Computed values

Formula; Space group; System; Theory; Remark; Result; lab value
AlB2-type niobium diboride; P6/mmm; at 6 GPa; DFT-PBEsol; -; mean atomic volume 9 Å3/atom; -
MgCu2-type ScAl2; -; -; DFT-PBE; -; "theoretical density 3.01 g/cc; signed distance to the hull of all other phases (positive above) -32 meV per atom; atomisation energy per atom 4.15 eV per atom; DOS at the Fermi level 0.64 per eV per atom"; density 3.017 g/cm³ (X-ray density)
Ga3AlSb2As2; Pmm2; +2% biaxial strain in the (100) plane; DFT (r2SCAN); -; "energy difference ΔE with respect to the unstrained lattice 8.284 meV per atom; average in-plane stress (tensile positive) 2.587 GPa"; -
hexagonal indium nitride; -; (0001) plane strained biaxially by -2.4%; HSE06+D3(BJ); -; theoretical smallest direct gap 0.701 eV; unstrained InN (wurtzite, P63mc): band gap 0.7 eV (298 K, approximate)
Ca2PdTe; R-3m; -; r²SCAN+rVV10; without LO-TO splitting; highest phonon wavenumber at q = 0 (without LO–TO splitting) 229 cm^-1; -
CsCl-type NdHg; -; -; DFT (r2SCAN); -; "theoretical density 10.33 g/cc; signed distance to the hull of all other phases (positive above) -39 meV per atom; DOS at the Fermi level 1.10 per eV per atom"; -
Ba(OH)Cl (barium hydroxychloride); Pnma; -; r²SCAN+rVV10; -; "theoretical density 4.44 g/cc; signed distance to the hull of all other phases (positive above) -32 meV per atom; atomisation energy per atom 4.59 eV per atom"; -
InBN2; P-4m2; -0.5% biaxial strain in the (110) plane; GW (G₀W₀@PBE); -; theoretical smallest direct gap 1.621 eV; -
VAs2 (vanadium diarsenide); C2/m; -; DFT (r2SCAN); -; ΔH_f -0.4 eV per atom; -
Gd3Si5B; P-62m; -; DFT-PBE; -; incompressibility 94 GPa; -
BaSi2 (barium disilicide); R-3m; -; DFT-PBEsol; -; ΔH_f -0.3 eV per atom; BaSi2 (Pnma): formation enthalpy -140 kJ/mol, or -0.484 eV/atom (powder, Knudsen effusion vapour pressures)
Cr3Ga; Pm-3n; -; DFT-PBEsol; without LO-TO splitting; highest phonon wavenumber at q = 0 (without LO–TO splitting) 325 cm^-1; -
K3LiSiO4; C2; -; DFT (r2SCAN); -; signed distance to the hull of all other phases (positive above) 23 meV per atom; -
Cs2AgI5; Pmm2; -; hybrid DFT (HSE06); -; theoretical lowest direct bandgap 1.55 eV; -
titanium dioxide-II; Pbcn; temperature: 300; DFT (r2SCAN); -; "phonon thermal conductivity κ_ph in the direction where it is highest, from the Boltzmann equation with r2SCAN at 300 K 9.10 W m-1 K-1; lattice contribution to the thermal conductivity along the least conducting axis at 300 K, calculated by solving the BTE with the r²SCAN functional 5.40 W m-1 K-1; highest-to-lowest directional ratio of lattice thermal conductivity κ_l at 300 K obtained by solving the BTE with r2SCAN force constants 1.69; r2SCAN-BTE orientationally averaged lattice thermal conductivity at 300 K in the isotopically pure limit 7.64 W m-1 K-1; mean relative phonon linewidth at 300 K (BTE, r2SCAN) 2.7 %; off-diagonal share of the lattice thermal conductivity at 300 K from r2SCAN Boltzmann transport 10 %"; -
La4MgRh6Ge6; Im-3m; -; PET-MAD, quasi-harmonic to first order, on a structure that the potential relaxed and DFT didn't; -; "direction-averaged linear CTE at 300 K (MLIP) 10.5 ×10⁻⁶ K⁻¹; mean α_L (ML potential, 300–1000 K) 10.8 ×10⁻⁶ K⁻¹; average Grüneisen parameter at 300 K from a machine-learning potential 1.51; thermal pressure coefficient αK_T at 300 K (MLIP) 3.03 MPa/K; MLIP-predicted coefficient of thermal expansion α_a at 300 K 10.5 ×10⁻⁶ K⁻¹; linear thermal expansion coefficient along the b axis at 300 K from a machine-learned potential 10.5 ×10⁻⁶ K⁻¹"; -
Li2BeTiO4; Pc; -; DFT (r2SCAN); -; theoretical lowest direct bandgap 5.21 eV; -
CoPt3Cu2; P3m1; (11-20) plane strained biaxially by -3%; revPBE; -; magnetization M 0.4 Bohr magnetons per atom; -
CrNbSe4; Pmn21; sheet, 2 layers; hybrid DFT (HSE06); -; theoretical E_gap 0.0 eV; -
CuRu3; P4/mmm; -; DFT-PBEsol; -; "lowest ω_opt(Γ) (< 0 if imaginary) 144.7 cm^-1; phonon resistivity ρ_ph perpendicular to c at T = 300 K 14.81 μΩ-cm; 300 K lattice-scattering resistivity along c 30.62 μΩ-cm; λ_e-ph 0.735; electronic MFP λ_e (T = 300 K) 3.093 nm"; -
Sr3O2(O2); C2/m; -; DD-r²SCANH with spin-orbit coupling; -; DD-r2SCANH minimum direct gap minus fundamental gap 0.05 eV; -
NaMnCl3 (sodium manganese trichloride); R3c; -; r²SCAN+U; -; theoretical density 2.66 g/cc; NaMnCl3 (ilmenite type, R-3): density 2.62 g/cm³ (293 K, immersion in toluene)
TlSnI3; R3c; -; DFT (r2SCAN); -; "theoretical density 5.12 g/cc; signed distance to the hull of all other phases (positive above) 28 meV per atom; atomisation energy per atom 2.42 eV per atom"; -
BPO3F2; Cc; -; hybrid DFT (HSE06); -; theoretical E_gap 9.0 eV; -